At the r²SCAN level, Pd3In2Sb [Cmcm] shows an electrons per atom (filled shells, Sb 5s) of 1.6, a band centre from the Fermi level (filled shells, Sb 5s) of -9.61 eV, an electrons per atom (filled shells, Sb 5p) of 3.2 and a band centre from the Fermi level (filled shells, Sb 5p) of -3.47 eV.
According to r2SCAN and r2SCAN+rVV10, Cd3SeS2 [Fdd2] (remark: signs depend on the cell's orientation) has an electrons' part of the Pockels coefficient (r42) of -2.31 pm/V, an electrons' part of the Pockels coefficient (r23) of -2.32 pm/V, an electrons' part of the Pockels coefficient (r51) of 2.30 pm/V, an electrons' part of the Pockels coefficient (r13) of 2.30 pm/V and an electrons' part of the Pockels coefficient (r33) of 0.00 pm/V.
According to r²SCAN, orthorhombic Sc$_2$Rh$_5$B$_4$ [Fmmm] has an absorption of a small sphere in water (400 to 700 nm) of 16 μm²/μm³ and an absorption of a small sphere in water (700 to 1350 nm) of 4.4 μm²/μm³.
At the r²SCAN level, orthorhombic Cu$_7$Ag [Fmmm] shows a shear modulus of 47.4 GPa, a Young's modulus of 129 GPa, a Poisson ratio of 0.36, a density of 9.40 g/cm³, a hydrostatic bulk modulus of 153 GPa and a universal anisotropy index of 1.9.
According to r²SCAN, monoclinic Sr$_2$Ru$_2$Si$_2$C [C2/m] has a mean Bader charge (Sr) of 1.39 e, a mean Bader charge (Ru) of -0.73 e, a mean Bader charge (Si) of -0.17 e and a mean Bader charge (C) of -0.99 e.
At the r2SCAN+rVV10 level, monoclinic Y$_2$Te [C2/m] shows a mean Bader basin volume (Y) of 24.2 Å³ and a mean Bader basin volume (Te) of 39.0 Å³.
At the r²SCAN level, LaIr2SnP [P4/nmm] shows a unscreened plasma energy of free electrons of 3.62 eV, a least unscreened plasma energy over polarisations of 2.47 eV, a lowest plasmon of 16.46 eV, a sunlight absorbed by an opaque piece of 50 %, a daylight through a 10 nm film of 34 % and a width of hyperbolic range of 0.00 eV.
According to r²SCAN, rhombohedral ScAlO$_3$ [R3m] has a bulk modulus of 212 GPa. When ScAlO3 (Pnma) is measured, the bulk modulus is 218 GPa (isothermal equation of state from diffraction to 5.2 GPa).
According to r2SCAN+rVV10 with HSE06 band edges, a substitutional O impurity at the As site (OAs) in cubic ordered GaSb$_{0.25}$As$_{0.75}$ [P$\bar{4}$3m] has a transition level above valence band (+1/-1) of 0.32 eV and a transition level below conduction band (+1/-1) of 0.51 eV.
According to r²SCAN, CuWO3F2 [P21/m] (at 300 K) has a lattice thermal conductivity within one 100 nm grain (a) of 4.0 W/(m K), a lattice thermal conductivity within one 100 nm grain (b) of 2.2 W/(m K) and a lattice thermal conductivity within one 100 nm grain (c) of 3.7 W/(m K).
According to r²SCAN, hexagonal V$_4$CuAuC$_2$ [P$\bar{6}$m2] has a states at the Fermi level per eV per atom of its element (V 3d) of 1.12, a states at the Fermi level per eV per atom of its element (Cu 3d) of 0.30, a states at the Fermi level per eV per atom of its element (Au 5d) of 0.10 and a states at the Fermi level per eV per atom of its element (C 2p) of 0.059.
According to r2SCAN+rVV10, I4/mcm TiSb2(110) on I-42d CuAlTe2(001) has a shortest distance across of 2.60 Å and an interface dipole of -0.24 eV.